Computed values

| formula | symmetry | case | theory | remark | static dielectric constant | measured |
|---|---|---|---|---|---|---|
| rhombohedral ordered Al0.5In0.5N | R-3m | uniaxial [0001] strain of +0.75% | DFT (LDA) | - | 28.0 | - |
| monoclinic Ga2S3 | Cc | - | DFT (r2SCAN) | - | 9.3 | Ga2S3 (γ, F-43m): static permittivity 7.5 (298 K, infrared reflectivity) |
| tetragonal PbLa2S4 | P-4 | - | r2SCAN+rVV10 | - | 45.5 | - |
| matlockite-type BaFI | P4/nmm | - | DFT (r2SCAN) | - | 9.2 | static permittivity 8.8 |
| cubic In3BP4 | P-43m | - | DFT-PBEsol | doubtful | 16.1 | - |
| tetragonal MgZn2S3 | I-4m2 | - | DFT-PBEsol | - | 8.2 | - |
| Ca4SmO(BO3)3 | Cm | - | DFT (r2SCAN) | - | 10.6 | - |
| orthorhombic NaAlSeS | Pna21 | - | r2SCAN+rVV10 | - | 6.7 | - |
| tetragonal Li2HgO2 | I4/mmm | - | r2SCAN+D4 | - | 15.8 | - |
| chalcopyrite CaGeN2 | - | - | DFT-PBEsol | - | 15.4 | - |
| CsLuS2 | R-3m | - | DFT (r2SCAN) | - | 11.8 | - |
| Ca(SCN)2 | C2/c | - | DFT (r2SCAN) | - | 7.5 | - |
| tetragonal Li2CdBr4 | I-42m | - | r2SCAN+rVV10 | - | 5.0 | - |
| monoclinic ordered Hf0.5Zr0.5S2 | P2/m | - | PBE+D3(BJ) | doubtful | 34.4 | - |
| rhombohedral GaP | R-3m | under biaxial strain of -1.5% in the (0001) plane | DFT-PBEsol | doubtful | 13.7 | unstrained GaP (zincblende, F-43m): static permittivity 11.1 (300 K) |
| monoclinic BiCuO2 | P21/m | - | DFT-PBEsol | - | 26.5 | - |
| orthorhombic ordered Mg0.5Zn0.5O | Pmma | - | PBE+D3(BJ) | - | 11.8 | - |
| corundum-type In2O3 | - | +3.6% equibiaxial strain in (0001), other strain components zero | DFT-PBE | doubtful | 18.4 | - |
| trigonal LuF3 | P-3m1 | under 8 GPa | DFT-PBEsol | - | 9.1 | LuF3 (Pnma) at ambient pressure: static permittivity 9.629 (along b, 295 K, polarized infrared reflectance) |
| rhombohedral NaScSe2 | R-3m | - | r2SCAN+rVV10 | - | 14.8 | - |
| rutile GeO2 | P42/mnm | - | DFT-PBEsol | - | 13.9 | static permittivity 14.5 (single crystal, in the basal plane, infrared reflectance) |
| MgTlSb | Pnma | - | r2SCAN+rVV10 | - | 38.0 | - |
| trigonal In2GaAl3N6 | P3m1 | under 10 GPa | DFT (r2SCAN) | - | 9.3 | - |
| BiTeI | Pnma | - | r2SCAN+rVV10 | - | 31.1 | - |